Calculated properties

Task: estimate the BLYP result for the (001) facet of scheelite-type AgReO₄ (5.8-Å-thick slab).
Answer: calculated smallest direct gap 2.454 eV

Q: What does DFT-PBEsol give for the (112̄0) facet of BaSrPI (R3m, no. 160) (4.6-Å-thick slab)?
A: The calculated smallest direct gap is 1.399 eV.

Q: What does TPSS give for Cd3SeTe2 (P3m1) (+2% uniaxial strain along [0001])?
A: The calculated smallest direct gap is 0.396 eV.

Task: estimate the GW (G0W0 from PBEsol) result for LiZnN (F-43m) (at 15 GPa).
Answer: calculated smallest direct gap 2.170 eV
Experimentally, LiZnN (F-43m) at ambient pressure has a band gap of 1.98 eV (photoacoustic spectroscopy).

Task: estimate the DFT-PBEsol result for cubic LiI (+2% [001] uniaxial strain).
Answer: calculated smallest direct gap 4.255 eV
In the lab, unstrained LiI (rock salt, Fm-3m) shows a band gap of 6.1 eV (mostly low-temperature values).

Task: estimate the r²SCAN+D3(BJ) result for Ag₂HgSiTe₄ (I4̄2m, no. 121).
Answer: calculated smallest direct gap 0.231 eV

Task: estimate the DFT-HSE06 result for a sheet of CdF2 (two layers, turned 180°, F over Cd).
Answer: calculated smallest direct gap 5.310 eV

Q: What does HSE06+D3(BJ) give for Al₄PAs₃ (Cm, no. 8)?
A: The calculated smallest direct gap is 2.463 eV.

Q: What does DFT-HSE06 give for AlBP₂ (P3m1, no. 156) (-1.5% [11̄00] uniaxial strain)?
A: The calculated smallest direct gap is 2.035 eV.

Task: estimate the GW (G0W0 from PBEsol) result for cubic BP.
Answer: calculated smallest direct gap 4.314 eV
Experimentally, BP (F-43m) has a smallest direct gap of 4.25 eV (film, photo- and electroreflectance).

Task: estimate the GW (G0W0 from PBE) result for wurtzite AlSb (P63mc) (+2.25% shear strain between [11-20] and [0001]).
Answer: calculated smallest direct gap 1.633 eV
In the lab, unstrained AlSb (F-43m) shows a smallest direct gap of 2.2 eV (Gamma-point gap).

Task: estimate the PBE0@PBE result for MgPbSSe (R3m, no. 160).
Answer: calculated smallest direct gap 2.216 eV

Q: What does DFT-PBE give for cubic ZnIn₂S₄?
A: The calculated smallest direct gap is 1.222 eV.
In the lab, ZnIn2S4 (hexagonal, P63mc) shows a band gap of 2.5 eV (powder, 300 K, UV-Vis diffuse reflectance).

Task: estimate the HSE06@PBE result for cubic BaF2 (Fm-3m).
Answer: calculated smallest direct gap 9.080 eV
Measurements on BaF2 (Fm-3m) find a smallest direct gap of 11.0 eV (fluorite, single crystal, Γ15-Γ1 interband transition, above exciton peak, reflection spectra).

Task: estimate the RPBE result for Cd6S3Se2Te (P3m1) (remark: doubtful: the gap is so narrow that the bands may be crossed or inverted).
Answer: calculated smallest direct gap 0.026 eV

Q: What does rSCAN give for delafossite CuAlO₂ (R3̄m, no. 166)?
A: The calculated smallest direct gap is 2.913 eV.

Q: What does GW (G0W0 from PBE) give for MgHgS₂ (P4̄m2, no. 115) (-2% [001] uniaxial strain)?
A: The calculated smallest direct gap is 1.981 eV.

Task: estimate the HSE06@PBE result for the (010) facet of RbTlTe (Pnma, no. 62) (7.7-Å-thick slab).
Answer: calculated smallest direct gap 1.597 eV

Q: What does HSE06+D3(BJ) give for 2H-SiC (P63mc) (at 4 GPa)?
A: The calculated smallest direct gap is 5.123 eV.
In experiments on SiC (3C, F-43m) at ambient pressure, the smallest direct gap is 6.0 eV (298 K).

Task: estimate the LAK result for InGaP2 (P3m1).
Answer: calculated smallest direct gap 1.282 eV
Measurements on Ga0.5In0.5P (alloy, F-43m) find a band gap of 1.9 eV (298 K, direct, random alloy (disordered Ga/In)).

Task: estimate the HSE03 result for Sc₂InAlO₆ (R3, no. 146) (pressurized to 4 GPa).
Answer: calculated smallest direct gap 5.508 eV

Q: What does PW91 give for GaP?
A: The calculated smallest direct gap is 1.801 eV.
In the lab, it shows a smallest direct gap of 2.9 eV (extrapolated to 0 K, photoconductivity).

Q: What does DFT-PBEsol give for Cd₅HgS₆ (Cm, no. 8) (+0.5% equibiaxial strain in (001))?
A: The calculated smallest direct gap is 0.647 eV.

Task: estimate the DFT-PBEsol result for rock-salt CaSe (-1% equibiaxial strain in (001)).
Answer: calculated smallest direct gap 2.783 eV
Experimentally, unstrained CaSe (NaCl structure, Fm-3m) has a smallest direct gap of 4.9 eV (2 K, at X).